Calculated properties

r2SCAN shifted to the HSE06 gap predicts that BaSr3Np2N6 (C2/m, no. 12) has a refractive index extrapolated to infinite wavelength of 2.57, a high-frequency dielectric constant of 6.60, an optical constant n at 589 nm of 2.87, a double refraction at long wavelengths of 0.418, an optical birefringence at 589 nm of 0.425 and a threshold energy for direct absorption of 1 per micrometer of 1.62 eV.

r2SCAN+rVV10 shifted to the HSE06 gap gives CsRbPdCl4 (Pmmm, no. 47) a refractive index extrapolated to infinite wavelength of 1.69, a high-frequency dielectric constant of 2.86, an optical constant n at 589 nm of 1.72, a double refraction at long wavelengths of 0.166, an optical birefringence at 589 nm of 0.193 and a V-number of 27.

r2SCAN shifted to the HSE06 gap gives ZnAl2Se2S2 (Pm, no. 6) a refractive index extrapolated to infinite wavelength of 2.27, a high-frequency dielectric constant of 5.14, an optical constant n at 589 nm of 2.36, a double refraction at long wavelengths of 0.049, an optical birefringence at 589 nm of 0.056 and a V-number of 19.

r2SCAN shifted to the HSE06 gap gives Ga7AlO12 (P-1, no. 2) a refractive index extrapolated to infinite wavelength of 1.84, a high-frequency dielectric constant of 3.39, an optical constant n at 589 nm of 1.87, a double refraction at long wavelengths of 0.022, an optical birefringence at 589 nm of 0.020 and a V-number of 46.

r2SCAN+rVV10 shifted to the HSE06 gap predicts that YVSeS3 (P-1) has a refractive index extrapolated to infinite wavelength of 2.66, a high-frequency dielectric constant of 7.09, an optical constant n at 589 nm of 3.16, a double refraction at long wavelengths of 0.317, an optical birefringence at 589 nm of 0.668 and a threshold energy for direct absorption of 1 per micrometer of 2.11 eV.

r2SCAN shifted to the HSE06 gap gives Ag2ZnO4 (I41/a, no. 88) a refractive index extrapolated to infinite wavelength of 2.93, a high-frequency dielectric constant of 8.57, an optical constant n at 589 nm of 3.48, a double refraction at long wavelengths of 0.237, an optical birefringence at 589 nm of 0.122 and a threshold energy for direct absorption of 1 per micrometer of 2.27 eV.

r2SCAN shifted to the HSE06 gap gives Sr2CaF6 (Immm) a refractive index extrapolated to infinite wavelength of 1.46, a high-frequency dielectric constant of 2.14, an optical constant n at 589 nm of 1.47, a double refraction at long wavelengths of 0.001, an optical birefringence at 589 nm of 0.001 and a V-number of 110.

r2SCAN+U shifted to the HSE06 gap predicts that neodymium ferroborate (R32, no. 155) has a refractive index extrapolated to infinite wavelength of 1.93, a high-frequency dielectric constant of 3.71, an optical constant n at 589 nm of 1.98, a double refraction at long wavelengths of 0.081, an optical birefringence at 589 nm of 0.090 and a V-number of 22.

r2SCAN shifted to the HSE06 gap predicts that Ra2YRuO6 (Fm-3m, no. 225) has a refractive index extrapolated to infinite wavelength of 2.28, a high-frequency dielectric constant of 5.18, an optical constant n at 589 nm of 2.43, a threshold energy for direct absorption of 1 per micrometer of 2.82 eV, a theoretical absorption onset relative to the band gap of 0.58 eV and a threshold energy for direct absorption of 10 per micrometer of 2.93 eV.

r2SCAN+rVV10 shifted to the HSE06 gap gives Rb2ZnGeCl6 (R-3) a refractive index extrapolated to infinite wavelength of 1.97, a high-frequency dielectric constant of 3.89, an optical constant n at 589 nm of 2.06, a double refraction at long wavelengths of 0.003, an optical birefringence at 589 nm of 0.003 and a V-number of 13.

r2SCAN shifted to the HSE06 gap gives RaGa(BO3)F2 (P63/m, no. 176) a refractive index extrapolated to infinite wavelength of 1.66, a high-frequency dielectric constant of 2.75, an optical constant n at 589 nm of 1.67, a double refraction at long wavelengths of 0.045, an optical birefringence at 589 nm of 0.047 and a V-number of 78.

r2SCAN+rVV10 shifted to the HSE06 gap gives CsTl2Zn2Cl7 (R32, no. 155) a refractive index extrapolated to infinite wavelength of 1.74, a high-frequency dielectric constant of 3.04, an optical constant n at 589 nm of 1.78, a double refraction at long wavelengths of 0.012, an optical birefringence at 589 nm of 0.011 and a V-number of 27.

r2SCAN+U+rVV10 shifted to the HSE06 gap predicts that Cs2LiCrI6 (P-3m1, no. 164) has a refractive index extrapolated to infinite wavelength of 2.08, a high-frequency dielectric constant of 4.34, an optical constant n at 589 nm of 2.36, a double refraction at long wavelengths of 0.037, an optical birefringence at 589 nm of 0.147 and a threshold energy for direct absorption of 1 per micrometer of 2.25 eV.

r2SCAN+rVV10 shifted to the HSE06 gap predicts that Ba7Br2Cl12 (P-6, no. 174) has a refractive index extrapolated to infinite wavelength of 1.78, a high-frequency dielectric constant of 3.18, an optical constant n at 589 nm of 1.81, a double refraction at long wavelengths of 0.010, an optical birefringence at 589 nm of 0.010 and a V-number of 42.

r2SCAN+U shifted to the HSE06 gap gives PmMo3(BO3)4 (R32) a refractive index extrapolated to infinite wavelength of 1.96, a high-frequency dielectric constant of 3.85, an optical constant n at 589 nm of 2.01, a double refraction at long wavelengths of 0.073, an optical birefringence at 589 nm of 0.079 and a V-number of 30.

r2SCAN shifted to the HSE06 gap predicts that YMoN3 (Ama2) has a refractive index extrapolated to infinite wavelength of 2.73, a high-frequency dielectric constant of 7.44, an optical constant n at 589 nm of 2.99, a double refraction at long wavelengths of 0.110, an optical birefringence at 589 nm of 0.181 and a threshold energy for direct absorption of 1 per micrometer of 2.36 eV.

r2SCAN+rVV10 shifted to the HSE06 gap predicts that C8N2F4 (P212121) has a refractive index extrapolated to infinite wavelength of 1.78, a high-frequency dielectric constant of 3.17, an optical constant n at 589 nm of 1.85, a double refraction at long wavelengths of 0.178, an optical birefringence at 589 nm of 0.207 and a V-number of 15.

r2SCAN+U shifted to the HSE06 gap predicts that cobalt sulfate (Pmn21, no. 31) has a refractive index extrapolated to infinite wavelength of 1.74, a high-frequency dielectric constant of 3.02, an optical constant n at 589 nm of 1.76, a double refraction at long wavelengths of 0.022, an optical birefringence at 589 nm of 0.021 and a V-number of 57.

When RbZnF3 (Pm-3m) is measured, the refractive index is 1.508 (powder, at 589 nm, grain immersion). r2SCAN shifted to the HSE06 gap gives 6H-rubidium zinc fluoride a refractive index extrapolated to infinite wavelength of 1.49, a high-frequency dielectric constant of 2.23, an optical constant n at 589 nm of 1.50, a double refraction at long wavelengths of 0.002, an optical birefringence at 589 nm of 0.002 and a V-number of 96.

r2SCAN+rVV10 shifted to the HSE06 gap gives CaEuCl4 (Cmmm) a refractive index extrapolated to infinite wavelength of 1.65, a high-frequency dielectric constant of 2.71, an optical constant n at 589 nm of 1.67, a double refraction at long wavelengths of 0.043, an optical birefringence at 589 nm of 0.052 and a V-number of 31.

r2SCAN shifted to the HSE06 gap predicts that Ba2Ti3Ru4O18 (P21/c, no. 14) has a refractive index extrapolated to infinite wavelength of 2.73, a high-frequency dielectric constant of 7.46, an optical constant n at 589 nm of 3.23, a double refraction at long wavelengths of 0.214, an optical birefringence at 589 nm of 0.477 and a threshold energy for direct absorption of 1 per micrometer of 1.87 eV.

r2SCAN+rVV10 shifted to the HSE06 gap gives Cs2NaLuI6 (Fm-3m) a refractive index extrapolated to infinite wavelength of 1.90, a high-frequency dielectric constant of 3.61, an optical constant n at 589 nm of 1.96, a V-number of 22, a threshold energy for direct absorption of 1 per micrometer of 4.61 eV and a theoretical absorption onset relative to the band gap of 0.20 eV.

r2SCAN+rVV10 shifted to the HSE06 gap predicts that BaSrAg2As2 (P-3m1) has a refractive index extrapolated to infinite wavelength of 3.48, a high-frequency dielectric constant of 12.1, an optical constant n at 589 nm of 4.15, a double refraction at long wavelengths of 0.714, an optical birefringence at 589 nm of 0.246 and a threshold energy for direct absorption of 1 per micrometer of 0.60 eV.

r2SCAN+rVV10 shifted to the HSE06 gap gives CuC32N8Cl16 (C2/m, no. 12) a refractive index extrapolated to infinite wavelength of 2.50, a high-frequency dielectric constant of 6.25, an optical constant n at 589 nm of 1.76, a double refraction at long wavelengths of 1.216, an optical birefringence at 589 nm of 0.221 and a threshold energy for direct absorption of 1 per micrometer of 1.34 eV.